ScGe<sub>2</sub> (Cmcm), under +1.12% shear between [100] and [001] by HSE => computed band gap 0.0 eV; vs measured: unstrained ScGe2 (Cmcm): band gap = 0 eV (a metal, no gap)
LiCm<sub>5</sub>S<sub>8</sub> (I-4) by HSE => computed band gap 2.4 eV